Computed values

Within HSE06, the Si 2p3/2 level in GeSiO4 (P3121) is found to have a binding energy EB (E_VBM = 0) of 98.40 eV. The (001) surface of Li3Ba2NbN4 (C2/c) (ending in Li over BaN) was studied in r2SCAN, where its outward relaxation of surface Li atoms relative to the slab center equals -0.24 angstrom. Within PBEsol, Zn2SnSiAs4 (I-42m) is found to have an E_f of -0.1 eV atom⁻¹. MgMnB4 (Cmmm) was studied in r2SCAN, where its modulus of elasticity in shear equals 169 GPa, its Young's modulus equals 392 GPa, its Poisson's ratio (μ) equals 0.16, its density equals 3.90 g cm⁻³, its B equals 192 GPa and its universal anisotropy index (5G_V/GR + KV/KR − 6) equals 0.21. HgGa2Se2 (R-3m) was studied in PET-OMAD-S (machine-learned potential) (remark: doubtful: it relaxed to a cell whose proportions differ from the given one's by over 8%), where its single-crystal elastic constant C44 equals 4.51 GPa and its Poisson's ratio from the Hill-averaged bulk and shear moduli equals 0.266. Experimentally, TiB2 (P6/mmm) has a shear modulus of 263 GPa (isotropic average), a Young's modulus of 540 GPa (C32 hexagonal), a Poisson's ratio of 0.11 (298 K), a C11 of 690 GPa (hexagonal, single crystal, 298 K), a C12 of 48 GPa (single crystal, dynamic resonance) and a C13 of 95.25 GPa (single crystal, 300 K). Within rVV10, AlB2-type titanium diboride is found to have a modulus of elasticity in shear (isotropic) of 252 GPa, a Young's modulus of a randomly oriented polycrystal of 567 GPa, an isotropic Poisson's ratio of 0.124, a single-crystal elastic constant C11 of 642 GPa, a single-crystal elastic constant C12 of 68.8 GPa and a single-crystal elastic constant C13 of 107 GPa. AcPtH2 (R-3m) was studied in r2SCAN, where its H 1s orbital occupancy per atom equals 1.0 and its DOS-weighted average of E − EF over occupied H 1s states equals -6.14 eV. Within PBEsol, MgB2SiO6 (R-3) is found to have a lowest zone-center optical phonon frequency (negative if imaginary) of 288.2 cm-1, a ⟨ε∞⟩ of 3.166, a lattice thermal conductivity at 300 K, averaged over x, y and z of 23.20 W/m-K, a basal-plane (⊥ c) lattice thermal conductivity at T = 300 K of 27.34 W/m-K, a c-axis component of the lattice thermal conductivity tensor at 300 K of 14.93 W/m-K and an average lattice thermal conductivity of the isotopically pure crystal at 300 K of 23.84 W/m-K. La2CuMnS5 (Cmc21) was studied in r2SCAN, where its plasma frequency ωp equals 0.91 eV, its rms Fermi velocity ⟨v_F²⟩^(1/2) equals 1.39 ×10⁵ m/s, its ρλ equals 88.9 ×10⁻¹⁶ Ω m², its minimum plasma frequency equals 0.54 eV, its largest principal value of ωp equals 1.05 eV and its product of bulk resistivity and mean free path (ρ0λ) along the optimal axis equals 68.0 ×10⁻¹⁶ Ω m². Within r2SCAN+rVV10, Hf/Ge-doped Ta2O5 glass (13 cation % Hf and 6 cation % Ge) (remark: a learned potential made the glass) is found to have a density of 7.566 g cm⁻³, a Young's modulus of 97.574 GPa, an average cation coordination number of 5.719, a mean bond length of 1.976 angstrom and a formation energy relative to the pure elements of -3.028 eV atom⁻¹. Within SevenNet-0 (machine-learned potential), V4SnC2Se (P-6m2) is found to have an atomic volume of 13 Å^3/atom. Within r2SCAN+rVV10, InAlSnO4 (Pnma) is found to have an atomic volume of 13 Å^3/atom.